At the DFT-PBE level, TiWGe2 in P4mm shows an E_f of -0.16 eV per atom. At the r²SCAN+rVV10 level, Na3NbSe4 in C2 shows an E_f of -1.16 eV per atom. According to DFT-r2SCAN, NaSr2GdTe4 in R-3m has an E_f of -1.67 eV per atom. At the r²SCAN+rVV10 level, LiMg5NiMnO8 in Immm shows an E_f of -2.58 eV per atom. At the DFT-r2SCAN level, Sr3CdTiN4 in P4/nmm shows an E_f of -1.01 eV per atom. According to DFT-PBEsol, MgHgSe2 in P3m1 has an E_f of -0.69 eV per atom. At the PBE+SOC level, W2SiGe3 in Amm2 (remark: doubtful: it includes the strain energy of another functional's geometry) shows an E_f of 0.01 eV per atom. At the DFT-r2SCAN level, TiGeO4 in I4_1md shows an E_f of -2.52 eV per atom. According to r²SCAN+rVV10, MnTiBr4 in P-3m1 has an E_f of -1.29 eV per atom. At the DFT-HSE06 level, Cs12Cr5O16F7 in R3 shows an E_f of -2.16 eV per atom. According to DFT-r2SCAN, Zr6RhSb2 in P-62m has an E_f of -0.74 eV per atom. At the PBE+D3(BJ) level, InBNSb in R3m shows an E_f of 0.10 eV per atom. According to DFT-r2SCAN, CsNi3Sn5 in P6/mmm has an E_f of -0.21 eV per atom. According to DFT-r2SCAN, Rb3NpO5 in P4/mmm has an E_f of -2.34 eV per atom. According to DFT-r2SCAN, Ba3Se2Cl2 in R-3m has an E_f of -2.60 eV per atom. In experiments on TiAg (P4/nmm), the formation enthalpy is -0.01658 eV/atom (powder, direct synthesis calorimetry). At the DFT-PBEsol level, TiAg in P4/nmm shows an E_f of -0.08 eV per atom. At the DFT-PBEsol level, Al4Sb3As in R3m shows an E_f of -0.16 eV per atom. According to DFT-r2SCAN, LiHfIrSn in P4mm has an E_f of -0.41 eV per atom. At the r²SCAN+rVV10 level, Cr3PtN in Pm-3m (no spin) shows an E_f of -0.22 eV per atom. According to r²SCAN+rVV10, BaIrIn2 in Cmcm has an E_f of -0.49 eV per atom. At the r²SCAN+rVV10 level, ScC2O3 in P-1 shows an E_f of -1.88 eV per atom. Experimentally, GaSe (phase not stated) has a formation enthalpy of -145 kJ/mol (single crystal, 298.15 K, combustion and synthesis calorimetry). According to DFT-HSE06, β-gallium monoselenide in P6_3/mmc has an E_f of -0.70 eV per atom. As measured, HgS (F-43m) has a formation enthalpy of -54 kJ/mol (black, cubic, 298 K). According to DFT-r2SCAN, β-HgS in F-43m has an E_f of -0.21 eV per atom. According to r²SCAN+rVV10, Sc2Zr4O2Se9 in C2/m has an E_f of -1.98 eV per atom.